DFT results

C12H8Br2N2O2Ru in Pc by r2SCAN+rVV10 → mean atomic volume 12.8 A^3/atom
ZnMgSi2O6 in C2/c by r2SCAN → number of electrons in occupied 3d states per Zn atom 9.9, zinc 3d band centre (filled states only, valence band top at zero) -3.97 eV, number of electrons in occupied 3p states per Si atom 0.9, silicon 3p band centre (filled states only, valence band top at zero) -4.36 eV, number of electrons in occupied 2p states per O atom 5.3, oxygen 2p band centre (filled states only, valence band top at zero) -2.59 eV
FeK2GeTe4 in I-42m by r2SCAN+rVV10 → conduction-band density-of-states effective mass 0.24 m_e, NC (300 K) 2.9e+18 per cm³, separation between the lowest conduction band and the next one of the same spin 2.68 eV, spin splitting between the conduction band edges 0.25 eV, effective mass of a hole (m*h) 1.1 m_e, density of states effective mass of holes 4.9 m_e
Lu5As2O10Cl in C2/m by r2SCAN shifted to the HSE06 gap → long-wavelength refractive index 2.04, high-frequency dielectric constant 4.17, index of refraction n for 589 nm light 2.09, birefringence Δn at long wavelengths 0.081, double refraction for 589 nm light 0.088, Abbe no. 32
CoSO4 in P3121 by r2SCAN+U → mean atoms-in-molecules (AIM) basin volume for Co 11.7 Å^3, mean atoms-in-molecules (AIM) basin volume for S 3.4 Å^3, mean atoms-in-molecules (AIM) basin volume for O 16.0 Å^3
RuV in Imma by RPA@r2SCAN → formation energy from the elements -0.24 eV atom⁻¹
GaLaSr2O5 in Fmmm by r2SCAN → bulk modulus 107 GPa
InCoSc2 in P4/mmm, wavelength: 633, thickness: 10 by PBEsol, from the optical spectrum → ħω_p (Drude) 4.14 eV
NiCs2As2 in Cmcm by r2SCAN+rVV10 shifted to the HSE06 gap → na(589 nm) 3.17, refractive index for 589 nm light polarised parallel to the b-axis 3.37, RI at 589 nm (along c) 4.44
Sc3B4O in P63/mmc, (10-14)-oriented surface by r2SCAN → work function 3.27 eV
Ti5Ge3 in P63/mcm by r2SCAN-L → mean atomic volume 16.0 A^3/atom [expt.: volume = 16.06 Å³/atom (diffraction)]
KV2Br8 in C2/m by r2SCAN+U+rVV10 → ρλ along the worst axis 234 ×10⁻¹⁶ Ω m², current spin polarization 100 %
Zn4Cd3Te7 in Cm by HSE06 → ΘD (elastic) 196.6 K
BaCu6As4 in I4/mmm by r2SCAN → electrical resistivity due to phonon scattering at 300 K along the least resistive direction 25.21 uOhm cm
hexagonal C(0001)/Au2O3(010), coincidence cell 2 by r2SCAN+rVV10 with HSE06 band edges (remark: this method failed a lab check: a barrier's change between two metals on one substrate) → Ec − EF at the interface 1.24 eV, EF − Ev at the interface 1.26 eV
1T-GeS2 in P-3m1 by HSE06+D3 → theoretical minimum direct band gap 2.11 eV, theoretical band gap with SOC 1.47 eV, density 4.04 g/cc, decomposition energy (negative if stable) 93 meV/atom [expt.: GeS2 (orthorhombic, Fdd2): density = 3.01 g/cm³ (298 K); GeS2 (phase not stated): band gap = 3.4 eV]
a-Lu0.9Hf0.1O1.55 on top of GaN by r2SCAN with hybrid band edges (remark: a learned potential made the glass) → hole tunneling barrier 1.134 eV
RhSi(110) with a Mo2C(010) overlayer by r2SCAN+rVV10 → work of separation 3.73 J/m², shortest film–substrate distance 1.87 angstrom, contact potential -0.70 eV
Ag11Mg11Fe3AlO3F39 in P1 by r2SCAN (remark: the magnetic order is undecided) → highest magnetic moment on any atom 3.74 μB, magnetization 0.07 T, energy gain of the FM state over the most stable alternative spin configuration -317 meV per magnetic atom
Sn4La5 in Pnma by r2SCAN → elastic modulus c44 30.6 GPa, elastic modulus c55 23.6 GPa, elastic modulus c66 9.3 GPa
Al3Ca3Si2SbO14 in P321 by HSE06 → lattice constant a 8.029 angstrom, c-axis lattice parameter 4.921 angstrom
CrB-type AlHf by r2SCAN → square root of the per-axis mean-square displacement (MSD) of Hf at 0 K 0.031 angstrom, square root of the per-axis mean-square displacement (MSD) of Al at 0 K 0.049 angstrom
Sc4PtAu3 in Pmm2 by r2SCAN → 450 nm reflectance 38 %, 550 nm reflectance 52 %, 633 nm reflectance 59 %, 650 nm reflectance 60 %
Ga4ScLa in P6/mmm by r2SCAN → ρλ along the worst axis 15.1 ×10⁻¹⁶ Ω m²